KLiGa2Br8 (R-3) was studied in r²SCAN+rVV10, where its average volume per atom equals 29.4 A^3/atom.
Mg1 Pb2 Se2 Te1 (#71) was studied in SevenNet-0 (machine-learned potential), where its average volume per atom equals 28.4 A^3/atom.
Within MACE-MPA-0 (machine-learned potential), B1 Ba1 Cu1 Se3 (#12) (at 2 GPa) is found to have an average volume per atom of 24.2 A^3/atom.
Within HSE06 hybrid DFT, Cs1 Li1 Se1 (#63) is found to have an average volume per atom of 39.2 A^3/atom.
Bi2 Ni3 (#164) was studied in r²SCAN+rVV10, where its average volume per atom equals 19.0 A^3/atom.
Cs4OI2 (I4/mmm) was studied in MS-PBEl, where its average volume per atom equals 52.1 A^3/atom.
Within r2SCAN meta-GGA, Cu2HgSnTe3Se (Cm) is found to have an average volume per atom of 28.8 A^3/atom.
In1 Lu1 Sr2 Te4 (#10) was studied in mBEEF, where its average volume per atom equals 35.2 A^3/atom.
YScI4 (P2/m) was studied in r²SCAN+rVV10, where its average volume per atom equals 34.8 A^3/atom.
Within r2SCAN meta-GGA, D023 ZrAl3 is found to have an average volume per atom of 17.2 A^3/atom. Experiment gives it a volume of 17.28 Å³/atom (diffraction).
Co2 Ni5 Pt1 (#139) was studied in DFT (PBEsol), where its average volume per atom equals 11.1 A^3/atom.
Within r2SCAN meta-GGA, Sr2Mg4Ag3Zn (P-4m2) is found to have an average volume per atom of 24.9 A^3/atom.
Within r2SCAN meta-GGA, LiVO3 (R3c) is found to have an average volume per atom of 9.4 A^3/atom.
Ba6 Ge1 O2 Si1 (#121) (under uniaxial strain of -1.5% in the [110] direction) was studied in DFT (PBEsol), where its average volume per atom equals 29.3 A^3/atom.
Ag1 Au1 In1 Pd1 (#131) was studied in DFT (PBEsol), where its average volume per atom equals 16.9 A^3/atom.
Within r²SCAN+rVV10, C16H14CdO7 (#2) is found to have an average volume per atom of 8.9 A^3/atom.
Within PET-MAD-S 1.6 (machine-learned potential), Al2 S2 Se1 (#71) is found to have an average volume per atom of 19.3 A^3/atom.
Within HSE06 hybrid DFT, Co1 Mo1 Ta6 W4 (#44) is found to have an average volume per atom of 16.3 A^3/atom.
C2H8N2 (#14) was studied in r²SCAN+D4, where its average volume per atom equals 6.9 A^3/atom. When it is measured, the volume is 7.04 Å³/atom (296 K, diffraction).
Within r²SCAN+rVV10, a random substitutional alloy of W0.641Hf0.359S2 (#160) (remark: The semilocal gap was 0.06 eV narrower at other k-points than at the end members' valleys, so the gap is too wide by about that) is found to have an average volume per atom of 19.3 A^3/atom.
Within r2SCAN meta-GGA, a random substitutional alloy of Mg0.75Mn0.25CuSb (#216) is found to have an average volume per atom of 19.5 A^3/atom.
Within r²SCAN0, B2 Ba2 Hg1 O6 (#12) is found to have an average volume per atom of 19.1 A^3/atom.
Co3 Ni1 Si8 (#221) ((110) biaxial strain, ε = +1.5%) was studied in HISS, where its average volume per atom equals 12.4 A^3/atom.
Within r²SCAN+rVV10, P1 S2 Sc1 Se2 (#2) is found to have an average volume per atom of 24.0 A^3/atom.
Within BEEF-vdW, Ag1 Al2 Li1 Se3 Te1 (#8) is found to have an average volume per atom of 26.1 A^3/atom.
Within r2SCAN meta-GGA, BaRh6Ge3Si (P-6m2) is found to have an average volume per atom of 15.8 A^3/atom.
Within r2SCAN meta-GGA, CuMnVO4 (Cmcm) is found to have an average volume per atom of 11.4 A^3/atom. In the lab, it shows a volume of 11.67 Å³/atom (293 K, diffraction).
Within r2SCAN meta-GGA, ThRu2GeSi (I4mm) is found to have an average volume per atom of 17.7 A^3/atom.
Cr1 Fe2 Rh5 (#55) was studied in r2SCAN meta-GGA, where its average volume per atom equals 13.4 A^3/atom.
anti-K2NiF4-type Sr4P2O was studied in r²SCAN+rVV10, where its average volume per atom equals 26.1 A^3/atom.
Within r2SCAN meta-GGA, C15 CaPd2 is found to have an average volume per atom of 18.9 A^3/atom.
Within r²SCAN+rVV10, Br1 Cl2 Ge1 (#123) is found to have an average volume per atom of 30.2 A^3/atom.